- Zn(NO₂)F₃ (P6₃/m): r²SCAN+rVV10 modulus of rigidity (G) 12 GPa, Young's modulus E 33 GPa
- isokite (CaMg(PO₄)F): r²SCAN modulus of rigidity (G) 46.2 GPa, Young's modulus E 121 GPa, negative ratio of transverse to axial strain 0.30, theoretical density 3.26 g/cm3, incompressibility K 99.5 GPa, Ranganathan–Ostoja-Starzewski anisotropy index 2.7 [lab value: density = 3.24 g/cm³ (isokite)]
- SrCu2F6 (C2/m): r²SCAN modulus of rigidity (G) 20.0 GPa, Young's modulus E 54.0 GPa, negative ratio of transverse to axial strain 0.35, theoretical density 4.24 g/cm3, incompressibility K 59.4 GPa, Ranganathan–Ostoja-Starzewski anisotropy index 3.2
- Fe3Si4O12 (P1): r²SCAN+U+rVV10 modulus of rigidity (G) 33.2 GPa, Young's modulus E 87.4 GPa
- CaPtZn (P6̄2m): r²SCAN modulus of rigidity (G) 34.1 GPa, Young's modulus E 90.1 GPa, negative ratio of transverse to axial strain 0.32, theoretical density 8.50 g/cm3, incompressibility K 84.0 GPa, Ranganathan–Ostoja-Starzewski anisotropy index 0.37
- BaSrPdF6 (Aea2): r²SCAN modulus of rigidity (G) 21.4 GPa, Young's modulus E 57.9 GPa, negative ratio of transverse to axial strain 0.35, theoretical density 4.88 g/cm3, incompressibility K 64.8 GPa, Ranganathan–Ostoja-Starzewski anisotropy index 0.23
- indium monoarsenide (InAs): r²SCAN+rVV10 modulus of rigidity (G) 29 GPa, Young's modulus E 74 GPa [lab value: shear modulus = 28 GPa, Young's modulus = 74 GPa]
- Rb₃(B₁₂H₁₂)I (R3̄m): r²SCAN modulus of rigidity (G) 9.3 GPa, Young's modulus E 23.1 GPa, negative ratio of transverse to axial strain 0.24, theoretical density 2.43 g/cm3, incompressibility K 14.9 GPa, Ranganathan–Ostoja-Starzewski anisotropy index 0.54
- Rb₃Ir₂H₉ (P6₃/mmc): r²SCAN modulus of rigidity (G) 9.1 GPa, Young's modulus E 23.6 GPa, negative ratio of transverse to axial strain 0.29, theoretical density 4.70 g/cm3, incompressibility K 19.2 GPa, Ranganathan–Ostoja-Starzewski anisotropy index 0.43
- LaPd3Ge (I4mm): r²SCAN modulus of rigidity (G) 34.5 GPa, Young's modulus E 94.5 GPa, negative ratio of transverse to axial strain 0.37, theoretical density 9.15 g/cm3, incompressibility K 120 GPa, Ranganathan–Ostoja-Starzewski anisotropy index 0.18
- Yb₂C₃ (I4̄3d): r²SCAN modulus of rigidity (G) 63.5 GPa, Young's modulus E 156 GPa, negative ratio of transverse to axial strain 0.23, theoretical density 9.36 g/cm3, incompressibility K 96.2 GPa, Ranganathan–Ostoja-Starzewski anisotropy index 0.21 [lab value: density = 9.65 g/cm³ (Pu2C3 type, X-ray density; prepared at 70 kbar, 1300 C, X-ray diffraction)]
- MgHfRhZn (F4̄3m): r²SCAN modulus of rigidity (G) 49.7 GPa, Young's modulus E 132 GPa, negative ratio of transverse to axial strain 0.33, theoretical density 9.33 g/cm3, incompressibility K 130 GPa, Ranganathan–Ostoja-Starzewski anisotropy index 0.91
- CaYSn₂ (Amm2): r²SCAN modulus of rigidity (G) 32.8 GPa, Young's modulus E 82.2 GPa, negative ratio of transverse to axial strain 0.25, theoretical density 5.31 g/cm3, incompressibility K 55.5 GPa, Ranganathan–Ostoja-Starzewski anisotropy index 0.83
- Y₂CoZn₂ (C2/m): r²SCAN modulus of rigidity (G) 26.2 GPa, Young's modulus E 69.7 GPa, negative ratio of transverse to axial strain 0.33, theoretical density 6.01 g/cm3, incompressibility K 68.8 GPa, Ranganathan–Ostoja-Starzewski anisotropy index 1.4
- Zn(H₂SO₄)₂(HSO₄)₂ (P2₁/c): r²SCAN+rVV10 modulus of rigidity (G) 15.6 GPa, Young's modulus E 38.7 GPa, negative ratio of transverse to axial strain 0.24, theoretical density 2.67 g/cm3, incompressibility K 21.4 GPa, Ranganathan–Ostoja-Starzewski anisotropy index 1.5
- Sc₄In₅ (I4/mmm): r²SCAN modulus of rigidity (G) 33.6 GPa, Young's modulus E 86.3 GPa, negative ratio of transverse to axial strain 0.29, theoretical density 6.05 g/cm3, incompressibility K 66.8 GPa, Ranganathan–Ostoja-Starzewski anisotropy index 1.1
- Zr₆CoPd (I4/mmm): r²SCAN modulus of rigidity (G) 47.5 GPa, Young's modulus E 124 GPa, negative ratio of transverse to axial strain 0.31, theoretical density 7.26 g/cm3, incompressibility K 109 GPa, Ranganathan–Ostoja-Starzewski anisotropy index 0.73
- Mo3Mn3C (Fd-3m): r²SCAN modulus of rigidity (G) 125 GPa, Young's modulus E 305 GPa, negative ratio of transverse to axial strain 0.22, theoretical density 8.52 g/cm3, incompressibility K 182 GPa, Ranganathan–Ostoja-Starzewski anisotropy index 0.01
- Au₂ZnAl₂ (Pmmn): r²SCAN modulus of rigidity (G) 38 GPa, Young's modulus E 102 GPa
- InBO2 (P41): r²SCAN modulus of rigidity (G) 14.5 GPa, Young's modulus E 35.9 GPa, negative ratio of transverse to axial strain 0.24, theoretical density 4.30 g/cm3, incompressibility K 17.9 GPa, Ranganathan–Ostoja-Starzewski anisotropy index 2.4
- Sc₂CuZn₁₆ (R3m): r²SCAN modulus of rigidity (G) 55.8 GPa, Young's modulus E 141 GPa, negative ratio of transverse to axial strain 0.27, theoretical density 7.11 g/cm3, incompressibility K 101 GPa, Ranganathan–Ostoja-Starzewski anisotropy index 0.07
- Y₂CoAuC (P4/mmm): r²SCAN modulus of rigidity (G) 57.9 GPa, Young's modulus E 149 GPa, negative ratio of transverse to axial strain 0.28, theoretical density 8.14 g/cm3, incompressibility K 114 GPa, Ranganathan–Ostoja-Starzewski anisotropy index 1.0
- MnZn₅ (Cm): r²SCAN modulus of rigidity (G) 39.7 GPa, Young's modulus E 104 GPa, negative ratio of transverse to axial strain 0.31, theoretical density 7.50 g/cm3, incompressibility K 89.1 GPa, Ranganathan–Ostoja-Starzewski anisotropy index 0.11
- Ca₂ZnSi (P2₁/m): r²SCAN modulus of rigidity (G) 33.1 GPa, Young's modulus E 79.6 GPa, negative ratio of transverse to axial strain 0.20, theoretical density 2.92 g/cm3, incompressibility K 43.6 GPa, Ranganathan–Ostoja-Starzewski anisotropy index 0.60
- Nd₁₀In₃Te₃ (P6̄2m): r²SCAN modulus of rigidity (G) 31 GPa, Young's modulus E 79 GPa
- Li2Fe3F8 (P4332): r²SCAN+U modulus of rigidity (G) 20 GPa, Young's modulus E 53 GPa
- nowackiite (Cu₆Zn₃As₄S₁₂): r²SCAN modulus of rigidity (G) 31.6 GPa, Young's modulus E 82.3 GPa, negative ratio of transverse to axial strain 0.30, theoretical density 4.40 g/cm3, incompressibility K 69.1 GPa, Ranganathan–Ostoja-Starzewski anisotropy index 0.71 [lab value: density = 4.3 g/cm³ (nowackiite, single crystal, calculated from cell, X-ray)]
- CaIn₂SnTe₄ (P2/m): r²SCAN+rVV10 modulus of rigidity (G) 18.0 GPa, Young's modulus E 47.7 GPa, negative ratio of transverse to axial strain 0.32, theoretical density 6.02 g/cm3, incompressibility K 44.9 GPa, Ranganathan–Ostoja-Starzewski anisotropy index 1.5
- Ca2MgSi2O7 (P-421m): r²SCAN modulus of rigidity (G) 40.5 GPa, Young's modulus E 107 GPa, negative ratio of transverse to axial strain 0.32, theoretical density 2.97 g/cm3, incompressibility K 96.7 GPa, Ranganathan–Ostoja-Starzewski anisotropy index 0.66 [lab value: density = 2.944 g/cm³ (akermanite, from X-ray cell), bulk modulus = 93.5 GPa (powder, synchrotron X-ray diffraction)]
- C8H32N4O16P4 (P-1): r²SCAN+rVV10 modulus of rigidity (G) 7.7 GPa, Young's modulus E 20.2 GPa, negative ratio of transverse to axial strain 0.31, theoretical density 1.73 g/cm3, incompressibility K 15.0 GPa, Ranganathan–Ostoja-Starzewski anisotropy index 2.1
- Mg4InBi (P4/mmm): r²SCAN modulus of rigidity (G) 28.1 GPa, Young's modulus E 68.4 GPa, negative ratio of transverse to axial strain 0.22, theoretical density 4.35 g/cm3, incompressibility K 40.3 GPa, Ranganathan–Ostoja-Starzewski anisotropy index 0.06
- NiBe₆ (R3̄): r²SCAN modulus of rigidity (G) 63 GPa, Young's modulus E 164 GPa